First-principles data

compound & space group & system & method & result & measured \\
\hline
CaCu5-type Ni$_5$Y & - & - & r2SCAN meta-GGA & phonon contribution to the entropy (T = 50 K) 12.6 J/(mol K); phonon contribution to the entropy (T = 100 K) 52.8 J/(mol K); phonon contribution to the entropy (T = 200 K) 128.4 J/(mol K); phonon contribution to the entropy (T = 298 K) 181.8 J/(mol K); phonon contribution to the entropy (T = 600 K) 282.6 J/(mol K); phonon contribution to the entropy (T = 1000 K) 358.2 J/(mol K) & - \\
Sn$_2$ZnCa$_3$ & Pnma, #62 & - & r2SCAN meta-GGA & energy above the convex hull 33 meV per atom; cohesive energy per atom 3.02 eV atom⁻¹; N(E$_F$) 0.40 per eV per atom; bare Sommerfeld coefficient 5.64 mJ/(mol K²); density 4.03 g/cm³; formation energy with SOC -0.647 eV atom⁻¹ & - \\
AgCu$_4$Ca$_2$Ge$_3$ & P$\bar{4}$m2, #115 & - & r2SCAN meta-GGA & energy above the convex hull 52 meV per atom; cohesive energy per atom 3.74 eV atom⁻¹; N(E$_F$) 0.36 per eV per atom; bare Sommerfeld coefficient 8.6 mJ/(mol K²); density 6.23 g/cm³ & - \\
Gd2RuO5 & Pnma & - & PET-OMat, harmonic, at constant volume, on a structure that the potential relaxed and DFT didn't & MLIP harmonic C$_V$(298 K) 164.8 J/(mol K) & - \\
SnAgCs$_2$Cl$_6$ & I4/mmm, #139 & - & r2SCAN+rVV10 & energy above the convex hull 54 meV per atom; cohesive energy per atom 3.25 eV atom⁻¹; N(E$_F$) 0.13 per eV per atom; bare Sommerfeld coefficient 3.1 mJ/(mol K²); density 4.04 g/cm³; formation energy with SOC -1.637 eV atom⁻¹ & - \\
Ni$_2$La$_2$GeAs & P$\bar{6}$m2, #187 & - & PBEsol+DMFT & linear specific heat coefficient γ 8.778 mJ/(mol K²) & - \\
AlPt$_3$Mg$_2$ & Cmmm, #65 & - & r2SCAN meta-GGA & energy above the convex hull 0.0 meV per atom; cohesive energy per atom 5.00 eV atom⁻¹; N(E$_F$) 0.19 per eV per atom; bare Sommerfeld coefficient 2.76 mJ/(mol K²); density 12.14 g/cm³; formation energy with SOC -0.962 eV atom⁻¹ & - \\
Al$_5$InAs$_6$ & R3, #146 & - & DFT (PBEsol) & lowest zone-centre optic mode frequency (negative when imaginary) 57.62 cm-1; mean linear thermal expansivity at room temperature 3.676 ×10⁻⁶ K⁻¹; average Grüneisen parameter at room temperature 0.485; C$_P$(T = 300 K) 269.2 J/(mol K); S at 298.15 K 356.2 J/(mol K) & - \\
WRu2 & I41/amd & (001) surface, 17.6 Å film & PBEsol+DMFT & linear specific heat coefficient γ 6.423 mJ/(mol K²) & - \\
CoCr$_3$ & Pm$\bar{3}$n, #223 & - & PBEsol+DMFT & linear specific heat coefficient γ 26.332 mJ/(mol K²) & - \\
In$_2$YLa$_3$ & Pmc2$_1$, #26 & - & r2SCAN meta-GGA & energy above the convex hull 22 meV per atom; cohesive energy per atom 3.93 eV atom⁻¹; N(E$_F$) 0.91 per eV per atom; bare Sommerfeld coefficient 12.84 mJ/(mol K²); density 6.39 g/cm³ & - \\
SrCuAs2 & I4/mmm & - & r2SCAN meta-GGA & energy above the convex hull 67 meV per atom; cohesive energy per atom 3.52 eV atom⁻¹; N(E$_F$) 0.51 per eV per atom; bare Sommerfeld coefficient 4.84 mJ/(mol K²); density 5.77 g/cm³ & - \\
WMo & Imma & - & r2SCAN meta-GGA & energy above the convex hull 0.0 meV per atom; cohesive energy per atom 6.80 eV atom⁻¹; N(E$_F$) 0.45 per eV per atom; bare Sommerfeld coefficient 2.10 mJ/(mol K²); density 14.73 g/cm³; formation energy with SOC 0.005 eV atom⁻¹ & - \\
ordered Cr$_3$Ga$_{0.5}$Al$_{0.5}$ & Pm$\bar{3}$, #200 & - & r2SCAN meta-GGA & energy above the convex hull 106 meV per atom; cohesive energy per atom 3.42 eV atom⁻¹; N(E$_F$) 0.38 per eV per atom; bare Sommerfeld coefficient 3.56 mJ/(mol K²); density 5.88 g/cm³ & - \\
thallium rhodium uranium selenide Tl₂Rh₂USe₆ & C2/m, No. 12 & - & r2SCAN+rVV10 & energy above the convex hull 36 meV per atom; cohesive energy per atom 4.27 eV atom⁻¹; N(E$_F$) 0.27 per eV per atom; bare Sommerfeld coefficient 6.9 mJ/(mol K²); density 7.89 g/cm³; formation energy with SOC -0.747 eV atom⁻¹ & - \\
CoIrMo$_4$Si$_2$ & P$\bar{4}$m2, #115 & - & PBEsol+DMFT & linear specific heat coefficient γ 22.248 mJ/(mol K²) & - \\
CuLaAs & P6$_3$/mmc, #194 & - & r2SCAN meta-GGA & energy above the convex hull 162 meV per atom; cohesive energy per atom 4.63 eV atom⁻¹; N(E$_F$) 0.77 per eV per atom; bare Sommerfeld coefficient 5.43 mJ/(mol K²); density 7.15 g/cm³ & - \\
PtNiMo$_2$ & Pmm2, #25 & - & r2SCAN meta-GGA & energy above the convex hull 41 meV per atom; cohesive energy per atom 5.55 eV atom⁻¹; N(E$_F$) 0.73 per eV per atom; bare Sommerfeld coefficient 6.88 mJ/(mol K²); density 13.08 g/cm³; formation energy with SOC -0.151 eV atom⁻¹ & - \\
SrRhSi2 & P21/m & - & r2SCAN meta-GGA & energy above the convex hull 18 meV per atom; cohesive energy per atom 4.90 eV atom⁻¹; N(E$_F$) 0.35 per eV per atom; bare Sommerfeld coefficient 3.28 mJ/(mol K²); density 5.31 g/cm³ & - \\
PtMg$_2$Si$_2$ & C2/m, #12 & - & r2SCAN meta-GGA & energy above the convex hull 9 meV per atom; cohesive energy per atom 4.21 eV atom⁻¹; N(E$_F$) 0.25 per eV per atom; bare Sommerfeld coefficient 2.95 mJ/(mol K²); density 5.82 g/cm³; formation energy with SOC -0.520 eV atom⁻¹ & - \\
CrIn$_4$Br$_7$ & C2/m, #12 & - & r2SCAN+U+rVV10 & energy above the convex hull 49 meV per atom; N(E$_F$) 0.26 per eV per atom; bare Sommerfeld coefficient 7.3 mJ/(mol K²); density 4.94 g/cm³ & - \\
CuMnS2 & I-42d & - & r2SCAN meta-GGA & energy above the convex hull 14 meV per atom; cohesive energy per atom 3.95 eV atom⁻¹; N(E$_F$) 0.45 per eV per atom; bare Sommerfeld coefficient 4.24 mJ/(mol K²); density 4.00 g/cm³ & - \\
Zn$_4$VTi & P4/mmm, #123 & - & PBEsol+DMFT & linear specific heat coefficient γ 11.940 mJ/(mol K²) & - \\
In$_3$P$_2$O$_8$ & I$\bar{4}$3d, #220 & - & r2SCAN meta-GGA & heat capacity at constant volume (50 K) 60 J/(mol K); heat capacity at constant volume (100 K) 114 J/(mol K); heat capacity at constant volume (200 K) 183 J/(mol K); heat capacity at constant volume (298 K) 226 J/(mol K); heat capacity at constant volume (600 K) 286 J/(mol K); heat capacity at constant volume (1000 K) 308 J/(mol K) & - \\
Y4O & Pm-3m & - & r2SCAN meta-GGA & energy above the convex hull 146 meV per atom; cohesive energy per atom 5.01 eV atom⁻¹; N(E$_F$) 0.77 per eV per atom; bare Sommerfeld coefficient 9.05 mJ/(mol K²); density 4.93 g/cm³ & - \\
Sc2Co5GaSi2 & P4/mbm & - & r2SCAN meta-GGA & energy above the convex hull 99 meV per atom; cohesive energy per atom 4.81 eV atom⁻¹; N(E$_F$) 0.43 per eV per atom; bare Sommerfeld coefficient 10.1 mJ/(mol K²); density 6.45 g/cm³ & - \\
UIrGe & Pnma & - & r2SCAN meta-GGA & energy above the convex hull 0.0 meV per atom; cohesive energy per atom 6.25 eV atom⁻¹; N(E$_F$) 0.49 per eV per atom; bare Sommerfeld coefficient 3.48 mJ/(mol K²); density 14.63 g/cm³; formation energy with SOC -0.790 eV atom⁻¹ & Sommerfeld coefficient 15.99 mJ/(mol K²) (in the antiferromagnetic state) \\
Mo$_2$WO$_8$ & P$\bar{3}$m1, #164 & - & r2SCAN+rVV10 & energy above the convex hull 135 meV per atom; cohesive energy per atom 6.00 eV atom⁻¹; N(E$_F$) 0.24 per eV per atom; bare Sommerfeld coefficient 6.2 mJ/(mol K²); density 5.05 g/cm³; formation energy with SOC -2.066 eV atom⁻¹ & - \\
Ag$_5$BS$_4$ & Pmmn, #59 & - & r2SCAN meta-GGA & heat capacity at constant volume (50 K) 95 J/(mol K); heat capacity at constant volume (100 K) 152 J/(mol K); heat capacity at constant volume (200 K) 203 J/(mol K); heat capacity at constant volume (298 K) 223 J/(mol K); heat capacity at constant volume (600 K) 242 J/(mol K); heat capacity at constant volume (1000 K) 247 J/(mol K) & - \\
EuTl2 & P63/mmc & - & r2SCAN meta-GGA & heat capacity at constant volume (50 K) 53.4 J/(mol K); heat capacity at constant volume (100 K) 68.1 J/(mol K); heat capacity at constant volume (200 K) 73.2 J/(mol K); heat capacity at constant volume (298 K) 74.1 J/(mol K); heat capacity at constant volume (600 K) 74.7 J/(mol K); heat capacity at constant volume (1000 K) 74.7 J/(mol K) & - \\
V$_3$Ga$_2$O$_8$ & C2/c, #15 & - & r2SCAN+U & phonon contribution to the entropy (T = 50 K) 8 J/(mol K); phonon contribution to the entropy (T = 100 K) 40 J/(mol K); phonon contribution to the entropy (T = 200 K) 127 J/(mol K); phonon contribution to the entropy (T = 298 K) 211 J/(mol K); phonon contribution to the entropy (T = 600 K) 400 J/(mol K); phonon contribution to the entropy (T = 1000 K) 556 J/(mol K) & - \\
Mn9Au31 & P4/m & - & r2SCAN meta-GGA & energy above the convex hull 6 meV per atom; cohesive energy per atom 3.59 eV atom⁻¹; N(E$_F$) 0.31 per eV per atom; bare Sommerfeld coefficient 28.8 mJ/(mol K²); density 16.11 g/cm³; formation energy with SOC -0.222 eV atom⁻¹ & - \\